{"compound": "Fe₂O₃", "space_group": "C2/m, No. 12", "system": "(100) surface plane", "method": "r2SCAN+U+rVV10", "surface ionisation energy [eV]": 6.27, "lab value": "Fe2O3 (hematite (alpha, corundum type), R-3c): surface ionisation energy 6.6 eV (film, photoelectron spectroscopy)"}
{"compound": "RbPrTe₄", "space_group": "P4/nbm, No. 125", "system": "(101) surface plane, Te termination above Te, from the bulk band edges", "method": "HSE06 hybrid DFT", "remark": "4f levels left out", "surface ionisation energy [eV]": 4.37}